Calculated properties

## rhombohedral NaLiNb$_{2}$N$_{4}$ (space group R-3m, no. 166)
DD-r2SCANH with spin-orbit coupling results
theoretical band gap: 1.85 eV

## rhombohedral AcHO (space group R-3m, no. 166)
HSE06 results
theoretical band gap: 4.42 eV

## cubic Sr$_{2}$CrZrO$_{6}$ (space group Fm-3m, no. 225)
r2SCAN+U results
theoretical band gap: 0.38 eV

## rhombohedral LaSeI (space group R-3m, no. 166)
HSE06 results
theoretical band gap: 3.29 eV

## trigonal Ba$_{3}$CdNb$_{2}$O$_{9}$ (space group P-3m1, no. 164)
HSE06 results
theoretical band gap: 4.49 eV

## β-ZrNCl, at 6 GPa
PBE+D2 results
theoretical band gap: 1.71 eV
experiment: ZrNCl (R-3m) at ambient pressure: band gap = 3.0 eV

## BiSbSe$_{3}$, two-dimensional structure, two layers, turned 180°, Se over Sb
HSE06+D3(BJ) results
theoretical band gap: 0.73 eV

## MgZn5O6 (space group P31m)
HSE06 results
theoretical band gap: 2.94 eV

## 8H-SiC (space group P63mc), started as P63mc (form 2)
HSE06 results
theoretical band gap: 2.71 eV
experiment: band gap = 2.86 eV (8H, indirect, exciton gap)

## monoclinic Si$_{17}$N$_{21}$ (space group C2/m, no. 12)
DD-r2SCANH results
theoretical band gap: 4.05 eV

## delafossite CuScO$_{2}$ (space group R-3m, no. 166)
PBE0 results
theoretical band gap: 4.35 eV
experiment: optical gap = 3.88 eV (3-layer polytype, powder, UV-vis absorption spectra)

## rhombohedral Al$_{4}$C$_{3}$, +1.6% uniaxial strain along [0001]
PBEsol results
theoretical band gap: 1.21 eV
experiment: unstrained Al4C3 (R-3m): band gap = 2.0 eV (approximate value)

## tetragonal LuBi$_{2}$O$_{4}$Cl (space group P4/mmm, no. 123)
r2SCAN results
theoretical band gap: 1.76 eV

## orthorhombic B$_{3}$O$_{4}$F (space group Pca2$_{1}$, no. 29)
DD-r2SCANH results
theoretical band gap: 13.18 eV

## orthorhombic FeNiGe (space group Pnma, no. 62)
PBE results
theoretical band gap: 0.00 eV

## trigonal HfMoN (space group P3m1, no. 156)
WC results
theoretical band gap: 0.00 eV

## Co2NbGe (space group Fm-3m)
r2SCAN results
theoretical band gap: 0.00 eV

## orthorhombic Ba$_{2}$PbSb$_{2}$ (space group Cmc2$_{1}$, no. 36)
WC results
theoretical band gap: 0.17 eV

## Rb2CuVS4 (space group Fddd)
HSE06 results
theoretical band gap: 1.92 eV

## tetragonal CaC$_{2}$ (space group I4/mmm, no. 139), at 10 GPa
HSE06@PBE results
theoretical band gap: 1.82 eV

## hexagonal Sr$_{2}$Mg$_{2}$AuP$_{3}$ (space group P6$_{3}$/mmc, no. 194)
HSE06 results
theoretical band gap: 0.43 eV

## monoclinic Hg$_{5}$S$_{3}$ (space group C2, no. 5)
HSE06+D3 results
theoretical band gap: 0.87 eV

## alpha-AlF3 (space group R-3c)
HSE06 results
theoretical band gap: 10.71 eV
experiment: band gap = 11.0 eV (approximate value)

## α-TeO$_{2}$ (space group P4$_{1}$2$_{1}$2, no. 92)
evGW0 results
theoretical band gap: 4.51 eV
experiment: optical gap = 3.5 eV

## La2IO6Cl (space group P21212)
r2SCAN results
theoretical band gap: 3.23 eV

## Hf8Ge13Te3 (space group P-1)
r2SCAN results
theoretical band gap: 0.00 eV

## cubic LiCuZnGa (space group F-43m, no. 216)
r2SCAN results
theoretical band gap: 0.00 eV

## Zr2FeNiGa2 (space group Pmn21)
PBE results
theoretical band gap: 0.00 eV

## orthorhombic Pb$_{2}$BiOF$_{5}$ (space group Imm2, no. 44)
PBEsol results
theoretical band gap: 3.45 eV

## elpasolite Rb$_{2}$NaAlF$_{6}$ (space group Fm-3m, no. 225)
HSE06 results
theoretical band gap: 9.46 eV

## tetragonal Sr$_{2}$InTaO$_{6}$ (space group I4/m, no. 87)
r2SCANh results
theoretical band gap: 5.81 eV
experiment: Sr2InTaO6 (P21/c): band gap = 3.84 eV (powder, diffuse reflectance)

## tetragonal K$_{2}$In$_{3}$ (space group I4/mmm, no. 139)
HSE06 results
theoretical band gap: 0.51 eV